Simulation summary

Q: What does GW (G₀W₀@PBE) give for orthorhombic HfPbLi₂Se₄ (space group #25) (at 2 GPa)?
A: The calculated band gap is 0.9 eV.

Q: What does r2SCAN meta-GGA give for SnB2O3F2 (space group P3)?
A: The electronic permittivity is 3.32.

Q: What does DFT (PBEsol) give for AlCu2 (space group I4/mmm) (remark: without LO-TO splitting)?
A: The top optical phonon is 298 cm-1.

Q: What does r2SCAN+rVV10 give for monoclinic Ba₂H₄B₂O₇ (space group #5)?
A: The calculated band gap is 6.3 eV.

Task: estimate the Boltzmann equation in r2SCAN result for Pr4O4TeSe (space group P4/mmm) (temperature: 300).
Answer: mean lattice thermal conductivity at 300 K by the Boltzmann equation in r2SCAN 5.07 W/(m K), lattice thermal conductivity in r2SCAN at 300 K in the worst direction 1.77 W/(m K), ratio of the lattice thermal conductivity in r2SCAN at 300 K in the best direction to that in the worst 3.8, mean width of the phonons, as a share of their frequency, in r2SCAN at 300 K 1.8 % and share of the lattice thermal conductivity that is tunnelling between modes at 300 K by the Boltzmann equation in r2SCAN 3 %

Task: estimate the DFT (PBEsol) result for Mo2AsSb (space group P-6m2).
Answer: elastic constant C13 152.2 GPa, elastic constant C33 350.5 GPa, elastic constant C44 148.9 GPa, Drude plasma energy (mean over directions) 4.678 eV, Drude plasma energy (in the basal plane) 4.465 eV and Drude plasma energy (along c) 5.076 eV

Q: What does PET-OMat-S (machine-learned potential) give for beta1-ZnNi (remark: without LO-TO splitting)?
A: The top optical phonon is 251 cm-1.

Q: What does DFT-LDA give for β-PbO (space group #57)?
A: The hole mass (harmonic mean over directions) is 2.150 m_e.

Q: What does r2SCAN+rVV10 give for Li2MnZr2I12 (space group P312)?
A: The calculated band gap is 1.6 eV.

Q: What does DFT-LDA give for rock-salt BaO (at 3 GPa) (remark: without LO-TO splitting)?
A: The top optical phonon is 125 cm-1.
In the lab, BaO (Fm-3m) at ambient pressure shows a highest zone-centre phonon of 146 cm⁻¹ (infrared TO mode).

Q: What does HSE06 hybrid DFT give for orthorhombic PbAg₂BaS₄ (space group #23)?
A: The net moment is 0.0 μB/atom.

Q: What does HSE06 hybrid DFT give for rhombohedral FeCuLa₂O₆ (space group #148)?
A: The volume is 12 Å³/atom.

Task: estimate the r2SCAN+rVV10 result for triclinic YBr₄O₃Cl (space group #2).
Answer: density 3.97 g/cm³, energy above competing phases 225 meV/atom and cohesive energy 3.20 eV/atom

Task: estimate the rev-vdW-DF2 result for orthorhombic GeS (space group #29).
Answer: volume 21 Å³/atom
Experimentally, GeS (Pnma) has a volume of 20.54 Å³/atom (diffraction).

Q: What does PBE+D3(BJ) give for trigonal Al₄Se₃S (space group #156)?
A: The calculated band gap is 1.2 eV.

Q: What does r2SCAN meta-GGA give for triclinic ThBiYO₆ (space group #1)?
A: The density is 8.54 g/cm³ and the cohesive energy is 6.01 eV/atom.